| Crystal | Space group | System | experiment | Functional | Result |
|---|---|---|---|---|---|
| KCo4O8 | #87 | double counting: following, kelvin: 600 | - | PBEsol+DMFT at 600 K, paramagnetic | gap in the paramagnetic DMFT spectral function 0.0 eV; DMFT mass enhancement 1.9; γ_DMFT per f.u. 98.6 mJ/(mol K²); DMFT long-time local moment along one axis in the paramagnetic state, maximum over sites 0.5 Bohr magnetons; largest equal-time local moment along one axis in DMFT 1.46 Bohr magnetons |
| full-Heusler LuCo2Sn | - | double counting: fixed, kelvin: 600 | - | PBEsol+DMFT at 600 K with a fixed double counting, paramagnetic | gap in the paramagnetic DMFT spectral function 0.0 eV; DMFT mass enhancement 2.2; γ_DMFT per f.u. 45.0 mJ/(mol K²); DMFT long-time local moment along one axis in the paramagnetic state, maximum over sites 0.6 Bohr magnetons; largest equal-time local moment along one axis in DMFT 1.46 Bohr magnetons |
| Mn2Au | #139 | double counting: fixed, kelvin: 600 | Mn2Au (tetragonal I4/mmm): band gap = 0 eV (metallic, no gap) | PBEsol+DMFT at 600 K with a fixed double counting, paramagnetic | gap in the paramagnetic DMFT spectral function 0.0 eV; DMFT long-time local moment along one axis in the paramagnetic state, maximum over sites 3.7 Bohr magnetons; largest equal-time local moment along one axis in DMFT 3.82 Bohr magnetons |
| Sc2VH6 | #71 | double counting: fixed, kelvin: 600 | - | PBEsol+DMFT at 600 K with a fixed double counting, paramagnetic | gap in the paramagnetic DMFT spectral function 0.0 eV; DMFT mass enhancement 1.6; γ_DMFT per f.u. 17.7 mJ/(mol K²); DMFT long-time local moment along one axis in the paramagnetic state, maximum over sites 0.8 Bohr magnetons; largest equal-time local moment along one axis in DMFT 1.97 Bohr magnetons |
| Co2VO4 | #141 | double counting: following, kelvin: 600 | - | PBEsol+DMFT at 600 K, paramagnetic | gap in the paramagnetic DMFT spectral function 0.0 eV; DMFT long-time local moment along one axis in the paramagnetic state, maximum over sites 2.8 Bohr magnetons; largest equal-time local moment along one axis in DMFT 2.88 Bohr magnetons |
| TiMnCuBe3 | R3m | double counting: fixed, kelvin: 600 | - | PBEsol+DMFT at 600 K with a fixed double counting, paramagnetic | gap in the paramagnetic DMFT spectral function 0.0 eV; DMFT mass enhancement 2.3; γ_DMFT per f.u. 20.9 mJ/(mol K²); DMFT long-time local moment along one axis in the paramagnetic state, maximum over sites 1.6 Bohr magnetons; largest equal-time local moment along one axis in DMFT 2.49 Bohr magnetons |
| Fe4B | #127 | double counting: fixed, kelvin: 600 | - | PBEsol+DMFT at 600 K with a fixed double counting, paramagnetic | gap in the paramagnetic DMFT spectral function 0.0 eV; long-time local moment from DMFT 2.2 Bohr magnetons; equal-time local moment from DMFT 2.57 Bohr magnetons |
| antiperovskite Mn3IrN | - | double counting: fixed, kelvin: 600 | - | PBEsol+DMFT at 600 K with a fixed double counting, paramagnetic | gap in the paramagnetic DMFT spectral function 0.0 eV; DMFT long-time local moment along one axis in the paramagnetic state, maximum over sites 3.2 Bohr magnetons; largest equal-time local moment along one axis in DMFT 3.48 Bohr magnetons |
| MgCo7 | Im-3m | double counting: fixed, kelvin: 600 | - | PBEsol+DMFT at 600 K with a fixed double counting, paramagnetic | gap in the paramagnetic DMFT spectral function 0.0 eV; DMFT mass enhancement 3.4; γ_DMFT per f.u. 268.3 mJ/(mol K²); DMFT long-time local moment along one axis in the paramagnetic state, maximum over sites 1.2 Bohr magnetons; largest equal-time local moment along one axis in DMFT 1.72 Bohr magnetons |
| CoFeF6 | #14 | double counting: following, kelvin: 600 | - | PBEsol+DMFT at 600 K, paramagnetic | gap in the paramagnetic DMFT spectral function 4.9 eV; DMFT long-time local moment along one axis in the paramagnetic state, maximum over sites 4.8 Bohr magnetons; largest equal-time local moment along one axis in DMFT 4.82 Bohr magnetons |
| FeSb2 | Pnnm | double counting: fixed, kelvin: 600 | FeSb2 (marcasite, orthorhombic Pnnm): band gap = 0.03 eV (single crystal, four-probe resistivity) | PBEsol+DMFT at 600 K with a fixed double counting, paramagnetic | gap in the paramagnetic DMFT spectral function 0.0 eV; DMFT mass enhancement 2.6; γ_DMFT per f.u. 33.7 mJ/(mol K²); DMFT long-time local moment along one axis in the paramagnetic state, maximum over sites 1.1 Bohr magnetons; largest equal-time local moment along one axis in DMFT 1.92 Bohr magnetons |
| CrNi | P4/mmm | double counting: fixed, kelvin: 600 | - | PBEsol+DMFT at 600 K with a fixed double counting, paramagnetic | gap in the paramagnetic DMFT spectral function 0.0 eV; DMFT mass enhancement 1.8; γ_DMFT per f.u. 13.4 mJ/(mol K²); DMFT long-time local moment along one axis in the paramagnetic state, maximum over sites 0.9 Bohr magnetons; largest equal-time local moment along one axis in DMFT 2.30 Bohr magnetons |